Simulation summary

Task: estimate the r2SCAN result for SrSe (space group P6_3/mmc).
Answer: volume per atom 31 Å^3/atom
As measured, SrSe (Fm-3m) has a volume of 30.23 Å³/atom (diffraction).